DFT results

We ran DFT-r2SCAN on Sc₇Cl₁₀ [C2/m] and found that its shear modulus is 13.4 GPa, its Young's modulus is 32.6 GPa, its Poisson ratio is 0.22, its density is 2.67 g/cm³, its hydrostatic bulk modulus is 16.0 GPa and its universal anisotropy index is 2.4.
When ε-FeO(OH) [Pmn2₁] (at 600 K) is calculated with r²SCAN+U, the cubic forces at classical thermal displacements percent of harmonic is 25, the four phonon percent of heat carrying phonons scattering is 8 and the tunnelling percent of conductivity is 8.
When Zr₂FeAg [P4/mmm] is calculated with r²SCAN + spin-orbit coupling, the orbital moments (spins along c, Fe) is 0.038 μB.
We ran HSE06 + spin-orbit coupling on free holes in MnP₄ [Cc] and found that its Seebeck coefficient at 300 K (doping 1e+18 per cm³) is 557 μV/K, its Seebeck coefficient at 300 K (doping 1e+19 per cm³) is 360 μV/K, its Seebeck coefficient at 300 K (doping 1e+20 per cm³) is 173 μV/K and its Seebeck coefficient at 300 K (doping 1e+21 per cm³) is 65 μV/K.
We ran DFT (LDA) on SrBe₂N₂ [I4/mcm] and found that its volume is 11 Å³ per atom. When SrBe2N2 (I4/mcm) is measured, the volume is 11.93 Å³/atom (diffraction).
We ran r²SCAN+rVV10 with HSE06 band edges on a film of cubic germanium telluride (110) on cubic indium phosphide (110) and found that its valence offset (film less substrate) is 1.22 eV and its conduction offset (film less substrate) is 0.122 eV.
We ran DFT-HSE06 on Ca₂HfSnN₄ [P2/m] and found that its theoretical band gap is 2.3 eV.
We ran DFT-r2SCAN on Mg₂GeSiN₄ [Pmn2₁] and found that its electron mass (along a) is 0.23 m_e, its electron mass (along b) is 0.37 m_e and its electron mass (along c) is 0.40 m_e.
When B₃AlP₃As [Pmm2] is calculated with DFT-PBEsol, the formation energy is -0.2 eV per atom.
We ran PET-MAD-S 1.6+D3(BJ) (machine-learned potential) on SnO [Pmn2₁] (+2.25% shear strain between [100] and [001]) and found that its energy relative to the unstrained cell is 0.885 meV/atom and its shear stress is 0.628 GPa.
We ran r²SCAN + spin-orbit coupling on free holes in LaSc₃S₆ [P2₁/m] (remark: The undoped crystal's own electrons and holes change the coefficient by 10 μV/K or more up to 10¹⁸ per cm³ at 900 K, and the second set's often at heavier doping and lower temperature too. Those values hang on the gap, and on giving electrons and holes the same relaxation time. r2SCAN usually makes a gap too narrow. HSE06 gives these bands a gap of 1.45 eV) and found that its highest power factor over relaxation time (300 K) is 3.9 ×10¹⁰ W/(m K² s), its highest power factor over relaxation time (600 K) is 8.9 ×10¹⁰ W/(m K² s) and its highest power factor over relaxation time (900 K) is 12 ×10¹⁰ W/(m K² s).
When Ba2AgIn3 [Cm] is calculated with DFT-r2SCAN, the elastic constant (C11) is 52.2 GPa, the elastic constant (C12) is 26.0 GPa, the elastic constant (C13) is 16.7 GPa, the elastic constant (C22) is 66.4 GPa, the elastic constant (C23) is 22.5 GPa and the elastic constant (C33) is 59.9 GPa.
We ran DFT-r2SCAN on La2InSn9 [P4/mmm] and found that its states at the Fermi level per eV per atom of its element (La 5d) is 0.37, its states at the Fermi level per eV per atom of its element (La 4f) is 0.16, its states at the Fermi level per eV per atom of its element (In 5s) is 0.12, its states at the Fermi level per eV per atom of its element (In 5p) is 0.15, its states at the Fermi level per eV per atom of its element (Sn 5s) is 0.062 and its states at the Fermi level per eV per atom of its element (Sn 5p) is 0.35.
When Sc₃RhGa₂AlGe₂ [Amm2] is calculated with DFT-r2SCAN, the bulk modulus is 112 GPa.
We ran DFT-r2SCAN on Heusler NdAg₂In and found that its resistivity rise at 300 K is 0.34 % per K, its resistivity at 77 K is 6.4 μΩ cm, its resistivity of 8nm wire along best of three axes at 300 K is 47 μΩ cm, its current weighted mean free path at 300 K is 6.9 nm, its Drude lifetime at 300 K is 8.6 fs and its electronic thermal conductivity by Wiedemann Franz at 300 K is 26 W/(m K).
When Zr6CuP2 [P-62m] is calculated with DFT-r2SCAN, the electrons per atom (filled shells, Zr 4d) is 3.1, the band centre from the Fermi level (filled shells, Zr 4d) is -1.70 eV, the electrons per atom (filled shells, Cu 3d) is 9.5, the band centre from the Fermi level (filled shells, Cu 3d) is -3.86 eV, the electrons per atom (filled shells, P 3p) is 3.8 and the band centre from the Fermi level (filled shells, P 3p) is -3.82 eV.
When CaLaPdCu [F-43m] is calculated with DFT-PBEsol (remark: without LO-TO splitting), the highest zone-center phonon is 182 cm⁻¹.
When GaMo4S8 [R3m] is calculated with DFT-r2SCAN, the formation energy is -0.9 eV per atom.
We ran DFT-r2SCAN on Mg2GaVO6 [R3] (at 600 K) and found that its median free path (heat carriers) is 6.3 nm, its median speed (heat carriers) is 4.1 km/s and its median lifetime (heat carriers) is 1.4 ps.
We ran r²SCAN+rVV10 on Mg(NO₃)₂ [P-3m1] and found that its electron density of states mass is 1.2 m_e, its effective density of conduction states at 300 K is 3.4e+19 per cm³, its distance to the next conduction band is 1.47 eV, its hole mass is 2.3 m_e, its hole density of states mass is 2.7 m_e and its effective density of valence states at 300 K is 1.1e+20 per cm³.
When MgWRh₂ [P4/mmm] is calculated with PET-OMat-S (machine-learned potential), the lowest optical phonon at the zone centre (negative if imaginary) is 133.5 cm⁻¹.
We ran DFT-r2SCAN on SrZnPdF₆ [P312] (remark: without LO-TO splitting) and found that its highest zone-center phonon is 436 cm⁻¹.
We ran DFT-r2SCAN on P₂Te₃O₁₁ [P2₁/c] (remark: without LO-TO splitting) and found that its highest zone-center phonon is 1167 cm⁻¹.
We ran DFT-r2SCAN on BaP₂ [P2₁/m] and found that its theoretical least direct gap is 0.81 eV.